Simulation summary

Task: estimate the HSE result for CeU3Np2S6 (C2/m, monoclinic).
Answer: calculated electronic band gap 0.0 eV

Task: estimate the DD-RSH-CAM result for V_O in Bi3Ga5O12 (Ia-3d, cubic) (remark: further charges may be stable).
Answer: transition level ε(2+/0) measured from the VBM 2.98 eV and transition level ε(2+/0) measured down from the CBM 2.18 eV

Task: estimate the HSE result for ZnCo2Ga (Fm-3m, cubic).
Answer: lowest zone-centre optic mode frequency (negative when imaginary) 224.1 cm⁻¹

Q: What does r2SCAN+rVV10 give for Ba6AuBi2I3 (C2/m, monoclinic)?
A: The Bader partial charge averaged over Ba sites is 1.31 e, the Bader partial charge averaged over Au sites is -1.70 e, the Bader partial charge averaged over Bi sites is -1.80 e and the Bader partial charge averaged over I sites is -0.86 e.

Task: estimate the r²SCAN result for Zr3GeO (Cmcm, orthorhombic).
Answer: Fermi-level density of states 0.35 per eV per atom

Task: estimate the r²SCAN result for a (100) slab of Hg8Zn7VO16 (C2/m, monoclinic).
Answer: surface energy per unit area 0.3 J/m²

Q: What does r²SCAN give for V5Fe4P4 (I4/m)?
A: The shear modulus G is 102 GPa, the E is 260 GPa, the Poisson's ratio ν is 0.28, the D_calc is 6.32 g/cm³, the bulk modulus B is 193 GPa and the universal elastic anisotropy index is 0.38.

Q: What does r2SCAN+rVV10 give for C5H6AuCl2N11 (P-1, triclinic)?
A: The number of 1s electrons per hydrogen atom in filled states is 0.6, the VBM-referenced center of mass of the occupied H 1s partial DOS is -5.46 eV, the number of 3p electrons per chlorine atom in filled states is 5.0 and the VBM-referenced center of mass of the occupied Cl 3p partial DOS is -4.00 eV.

Task: estimate the r2SCAN+U+rVV10 result for TlMoHBr6 (C2, monoclinic).
Answer: EFG Vzz (H) 0.51 ×10²¹ V/m², asymmetry parameter of the electric field gradient at H 0.17, abs(CQ) for H 0.035 MHz and highest nuclear quadrupole resonance frequency of hydrogen 0.028 MHz

Task: estimate the r²SCAN result for PdPtAu2Sn6 (P21/c, monoclinic).
Answer: number of 5s electrons per tin atom in filled states 1.6, mean energy of the filled tin 5s states measured from the Fermi level -7.08 eV, number of 5p electrons per tin atom in filled states 2.5 and mean energy of the filled tin 5p states measured from the Fermi level -3.30 eV

Task: estimate the r²SCAN result for Ca2AgGa2 (P4/mbm, tetragonal).
Answer: interband contribution to ε2 at 0.5 eV 58, interband contribution to ε2 at 0.75 eV 58, interband contribution to ε2 at 1 eV 46, interband contribution to ε2 at 1.25 eV 35, interband contribution to ε2 at 1.5 eV 21 and interband contribution to ε2 at 2 eV 11

Task: estimate the r²SCAN result for RbMn5Se8 (C2/m, monoclinic).
Answer: bulk resistivity times mean free path along the axis where the product is largest 62.9 ×10⁻¹⁶ Ω m² and spin polarization P of the electric current 100 %

Task: estimate the r2SCAN+rVV10 result for Rb2Ge2S5 (C2/c, monoclinic).
Answer: energy above the convex hull 0.0 meV atom⁻¹, atomization energy per atom 3.72 eV atom⁻¹ and D_calc 3.09 g/cm³
Experimentally, Rb2Ge2S5 (monoclinic) has a density of 3.11 g/cm³ (calculated from lattice parameters, X-ray).

Task: estimate the r2SCAN+rVV10 with HSE06 band edges result for R-3m Bi2GeTe4(0001) on Fm-3m ZrO2(111).
Answer: VBO (film − the substrate) 2.95 eV

Task: estimate the r²SCAN result for LaCu4As3 (P4/mmm).
Answer: formation energy per atom -0.5 eV atom⁻¹

Task: estimate the r²SCAN result for Ca10Pt7Si3 (P63/mcm, hexagonal).
Answer: average volume per atom 23 A^3/atom
Experiment gives it a volume of 23.04 Å³/atom (293 K, diffraction).